Calculated properties

CsK2OI (Cmcm) / r2SCAN+rVV10 / volume: 33.9 Å³ per atom
Zr₄AuN₂ (I4/mmm, #139) / DFT-r2SCAN / volume: 16.0 Å³ per atom
Mn3RhGe4 (R3) / DFT-r2SCAN / volume: 14.3 Å³ per atom
Li₂LaCu₂Si₂ (R3̄m, #166) / DFT-r2SCAN / volume: 17.4 Å³ per atom
GeSiC2 (R3m), -3.6% biaxial strain in the (11-20) plane / GFN1-xTB (tight binding) / volume: 11.6 Å³ per atom
VMoC (I4̄m2, #119) / DFT-r2SCAN / volume: 11.8 Å³ per atom
double perovskite Ba₂CaMoO₆ / r2SCAN+rVV10 / volume: 14.6 Å³ per atom [expt.: volume 14.71 Å³/atom (diffraction)]
hexagonal Laves phase YOs₂ / DFT-PBE / volume: 18.1 Å³ per atom
In2Re3Se6 (C2/c) / DFT-r2SCAN / volume: 24.2 Å³ per atom
Si₁₆Sb₆As₃₂Te₉ (P3̄, #147) / r2SCAN+rVV10 / volume: 26.4 Å³ per atom
KNi₂F₅ (C2/m, #12) / r2SCAN+rVV10 / volume: 12.3 Å³ per atom
LiMgRh3Zn (P-6) / DFT-r2SCAN / volume: 13.8 Å³ per atom